DFT results

* B2Ir2LaRh (Cmmm): DFT (r2SCAN) free-carrier plasma energy without interband screening 4.37 eV, smallest eigenvalue of the unscreened plasma frequency tensor 3.35 eV, energy of the lowest-lying plasmon 13.48 eV, total solar absorptance of an opaque surface 46 %, visible transmittance T_vis at a film thickness of 10 nm 26 %, bandwidth of hyperbolic dispersion 0.00 eV
* O8Se2TbV (P21/m): DFT (r2SCAN) electron occupation of the 5d subshell per terbium atom 1.2, occupied Tb 5d band center relative to the valence band maximum -3.50 eV, electron occupation of the 3d subshell per vanadium atom 2.9, occupied V 3d band center relative to the valence band maximum -3.50 eV, electron occupation of the 4p subshell per selenium atom 2.1, occupied Se 4p band center relative to the valence band maximum -4.88 eV
* CrMnCoGe (F-43m): DFT (r2SCAN) N_3d(EF) of Cr in states/(eV·Cr atom) 0.49, N_3d(EF) of Mn in states/(eV·Mn atom) 0.63, N_3d(EF) of Co in states/(eV·Co atom) 0.14, N_4s(EF) of Ge in states/(eV·Ge atom) 0.038, N_4p(EF) of Ge in states/(eV·Ge atom) 0.084
* LiPSr (P-6m2), (11-20) biaxial strain, ε = +2.4%: DFT-PBEsol lowest zone-center optical phonon frequency (negative if imaginary) 109.6 cm⁻¹
* Ac2CoLiO6 (I4/mmm): r2SCAN+U magnetic moment per atom 0.0 μ_B/atom
* Zr3V5Si (C2/m): DFT (r2SCAN) rms Fermi velocity 1.47 10⁵ m/s, plasma frequency along the a axis 1.90 eV, plasma frequency ωp along b 2.36 eV, c-axis plasma energy ħω_p 1.62 eV
* SrRuSi (P4/nmm): DFT (r2SCAN) interband ε2 averaged over 800–2500 nm 27
* Ta2.25Zr0.75AlC2 (P63/mmc), random substitutional alloy: DFT (r2SCAN) heat of mixing 5.0 meV atom⁻¹, interaction parameter Ω 0.053 eV per shared site, density ρ 10.57 g/cm3, relative excess volume V^E/V_Vegard -0.6 %
* HfRu2Zr(110) (Fm-3m): DFT (r2SCAN) work function Φ 4.3 eV
* Ge2HfO6Sr (F-43m): DFT-PBEsol lowest zone-center optical phonon frequency (negative if imaginary) -193.6 cm⁻¹, orientationally averaged electronic relative permittivity εr,∞ 6.133, long-wavelength index of refraction (isotropic average) 2.477, birefringence (ne − no) 0.000
* SiO2(100) (P41212) on orthorhombic In4Se3(010): r2SCAN+rVV10 minimum atom–atom distance between film and substrate 2.04 Å
* rutile GeO2: r2SCAN+rVV10 bulk elastic modulus 259 GPa; vs observed: bulk modulus 259 GPa (single crystal, ultrasonics)
* Ba4P (Fdd2): r2SCAN+rVV10 electronic density of states at the Fermi level N(EF) 0.25 per eV per atom
* As2BaCaPt2 (P-3m1): DFT (r2SCAN) wavelength of the reflectance dip 510 nm, reflectance at the dip 30 %
* Ir6Pt (C2/m): r2SCAN+rVV10 average volume per atom 14 Å^3/atom
* NbNi6Zn (P4/mmm): DFT (r2SCAN) electron occupation of the 4d subshell per niobium atom 4.4, band center ε_4d − EF of occupied Nb states -3.46 eV, electron occupation of the 3d subshell per nickel atom 8.9, band center ε_3d − EF of occupied Ni states -1.98 eV, electron occupation of the 3d subshell per zinc atom 10, band center ε_3d − EF of occupied Zn states -7.24 eV
* GeHgTe4Zn (I-4), temperature: 300: Boltzmann equation in r2SCAN+rVV10 lattice thermal conductivity (κxx + κyy + κzz)/3 at 300 K (r2SCAN, BTE) 1.52 W/(m·K), minimum principal component of κph(300 K) from the BTE at the r²SCAN level 1.48 W/(m·K), lattice thermal conductivity anisotropy ratio κ_max/κ_min at 300 K (BTE, r2SCAN) 1.08, mean relative phonon linewidth at 300 K (BTE, r2SCAN) 1.95 %, coherence fraction κC/(κP + κC) at 300 K from r2SCAN BTE calculations 3.04 %
* Sc4Se5 (C2/c): r2SCAN+rVV10 density ρ 4.83 g/cm3, formation energy with respect to competing phases 14 meV atom⁻¹, cohesive energy of the solid 5.33 eV/atom, D(EF) 0.45 per eV per atom
* Cd4Se5Sn (I-4): DFT (LDA) computed smallest direct gap 1.340 eV
* BaGa2O4 (Ama2): DFT-PBEsol average volume per atom 16 Å^3/atom
* GaAl3As2PSb (Pm): PET-OMAD-S (machine-learned potential) average volume per atom 24 Å^3/atom
* CsSnH (Ama2): PET-MAD-S 1.6 (machine-learned potential) lowest zone-center optical phonon frequency (negative if imaginary) 33.37 cm⁻¹
* Y3MnAu5 (R-3): DFT (r2SCAN) Drude plasma frequency 1.90 eV, Fermi velocity vF (rms) 2.33 ×10⁵ m/s, ρ0λ product 34.6 ×10⁻¹⁶ Ω m², lowest plasma frequency ωp 1.77 eV, maximum plasma frequency 2.14 eV, ρ0λ along the best axis 29.2 ×10⁻¹⁶ Ω m²
* TlBe2NpCl8 (R-3): r2SCAN+U Np-projected spin moment magnitude from a calculation with spin-orbit coupling 3.59 Bohr magnetons, net spin magnetisation including spin-orbit coupling 3.88 μB per formula unit